{"compound": "Li6SrON2", "space_group": "R-3m", "method": "r2SCAN", "formation energy [eV/atom]": -0.9}
{"compound": "LiAlO2 (lithium aluminate)", "space_group": "Cmc21", "system": "NM calculation", "lab value": "LiAlO2 (γ, P41212): density = 2.605 g/cm³", "method": "r2SCAN+U", "density [g/cm³]": 3.34}
{"compound": "U5AlC3", "space_group": "R-3m", "method": "r2SCAN", "density [g/cm³]": 15.24, "energy above competing phases [meV/atom]": 43, "cohesive energy [eV/atom]": 6.20, "states at Fermi level [per eV per atom]": 1.50}
{"compound": "Ba2Cu2Cd2S5", "space_group": "C2/m", "lab value": "band gap = 2.21 eV (UV-vis diffuse reflectance)", "method": "HSE06", "computed band gap [eV]": 2.2}
{"compound": "Sn2SeS", "space_group": "Pmc21", "method": "vdW-DF3-opt2", "net magnetic moment [μB/atom]": 0.0}
{"compound": "behierite (tantalum borate)", "method": "r2SCAN with independent particles and HSE06's gap", "Abbe number": 40.3}
{"compound": "CdZn2SSe2", "space_group": "I-4m2", "method": "mBJ", "mean electron effective mass [m_e]": 0.21}
{"compound": "calcite CaCO3", "space_group": "R-3c", "method": "HSE06@PBE", "computed smallest direct gap [eV]": 7.381}
{"compound": "Na2BeSiO4", "space_group": "I-4", "method": "r2SCAN", "density [g/cm³]": 2.91, "energy above competing phases [meV/atom]": 10, "cohesive energy [eV/atom]": 5.42}
{"compound": "GeAsTe", "space_group": "R3m", "method": "r2SCAN", "volume [Å³/atom]": 26}
{"compound": "CuAu-ordered GaAlAs2", "space_group": "P-4m2", "system": "-1.2% biaxial strain in the (110) plane", "method": "PBEsol", "remark": "without LO-TO splitting", "highest zone-center phonon frequency [cm-1]": 371}
{"compound": "SiGe alloy (Ge fraction: 25%, dopant: Ga, doping level: 10^19.3/cm³, growth temperature: 900 °C)", "method": "HSE (25% exact exchange in Si, 33% in Ge) defect energies with mass action", "log10 of the holes per cm³": 19.30, "log10 of the solubility per cm³": 19.91, "supersaturation [eV]": -0.288}